DFT results

We ran r²SCAN+rVV10 on a (112) slab of LiMoOCl2F3 (C2/m) and found that its surface energy γ is 0.13 J/m^2.

We ran r²SCAN on ZrV(PO4)3 (R3c) and found that its energy above the convex hull is 52 meV per atom, its cohesive energy Ec is 5.84 eV per atom and its density is 3.00 g/cm^3.

When Cs2RbCdH5 (I4/mcm) is calculated with HSE, the theoretical bandgap energy is 3.49 eV.

When SrGaSnH (P3m1) is calculated with r²SCAN, the unsigned quadrupole coupling constant (QCC) of Ga is 15.2 MHz, the Ga NQR frequency ν_NQR (highest line) is 7.60 MHz, the electric field gradient (EFG) Vzz at tin nuclei is -12.9 ×10²¹ V/m², the quadrupole asymmetry parameter for tin is 0.00, the electric field gradient (EFG) Vzz at hydrogen nuclei is 0.44 ×10²¹ V/m² and the quadrupole asymmetry parameter for hydrogen is 0.00.

We ran GGA-PBEsol on ZnHg2TeSSe (P21) and found that its lowest optical-branch frequency at the BZ center (negative for an imaginary mode) is 23.96 cm^-1.

When trigonal Cs2PtC2(10-10) deposited on cubic GaAs(110) is calculated with r²SCAN+rVV10, the W_sep is 0.28 J/m^2, the shortest interfacial contact distance is 3.69 angstrom and the interface dipole is -2.02 eV.

We ran r²SCAN on LiGdW2O8 (P-1) and found that its magnetization M is 0.58 μB/atom.

When K3CaIrO6 (R-3c) is calculated with r²SCAN, the electric field gradient (EFG) Vzz at potassium nuclei is -1.93 ×10²¹ V/m², the quadrupole asymmetry parameter for potassium is 0.96, the unsigned quadrupole coupling constant (QCC) of K is 2.81 MHz, the K NQR frequency ν_NQR (highest line) is 1.61 MHz, the electric field gradient (EFG) Vzz at calcium nuclei is -5.32 ×10²¹ V/m² and the quadrupole asymmetry parameter for calcium is 0.00.

We ran GGA-PBEsol on SrMg2NiF8 (P2/m) and found that its bulk modulus is 88 GPa.

We ran PBEsol+DMFT on Zr2Ti2B3 (C2/m) and found that its long-time d-shell moment in the paramagnet (maximum over sites) is 0.160 μ_B, its largest instantaneous d-shell magnetic moment is 1.547 μ_B and its quasiparticle mass renormalization is 1.087.

We ran r²SCAN on AgInCr4S8 thiospinel and found that its formation energy from the elements is -0.95 eV per atom.

Measurements on KPF6 (Pa-3) find a volume of 14.32 Å³/atom (diffraction). We ran r²SCAN on KPF6 (potassium hexafluorophosphate) (Fm-3m) and found that its volume per atom is 19.2 Å³/atom.

When La2ScInO6 (P21/c) is calculated with r²SCAN, the frequency ω of the strongest infrared-active mode is 336 cm^-1, the intensity of the strongest IR band is 1223 km/mol, the infrared intensity sum is 9703 km/mol and the highest polar LO phonon frequency is 632 cm^-1.

When Sr2PbO4 (strontium orthoplumbate) (I4/mmm) is calculated with vdW-DF-C09, the Debye temperature derived from elastic moduli is 378.2 K.

We ran HSE on a (013) slab of Ba4TeSe2S (Imma) (terminated by half a plane of Ba, with Te2SeS beneath, from the bulk band edges) and found that its surface electron affinity χ is 1.72 eV.

When C5H5NO2 (P212121) is calculated with HSE, the theoretical bandgap energy is 4.72 eV.